DFT results

Crystal  Space group  Theory  Remark  Result  experiment
trigonal Ba3 Bi2 O9 Sr1  P-3m1, No. 164  r²SCAN  -  electron band mass 0.27 m0  -
tetragonal Ba1 N2 Si1  I-42d, No. 122  PET-MAD-S 1.6 (machine-learned potential)  -  average volume per atom 14.3 Å3/atom  Ba1 N2 Si1 (Cmce): volume = 15.09 Å³/atom (150 K, diffraction)
tetragonal Al1 La1 Si1  I4₁md, No. 109  r²SCAN  -  width of the hyperbolic region 0.00 eV; average interband ε₂ between 800 and 2500 nm 38  -
Mg on amorphous ZrO2  -  r²SCAN with HSE06 band edges  a learned potential made the glass; doubtful  hole injection barrier 4.41 eV  -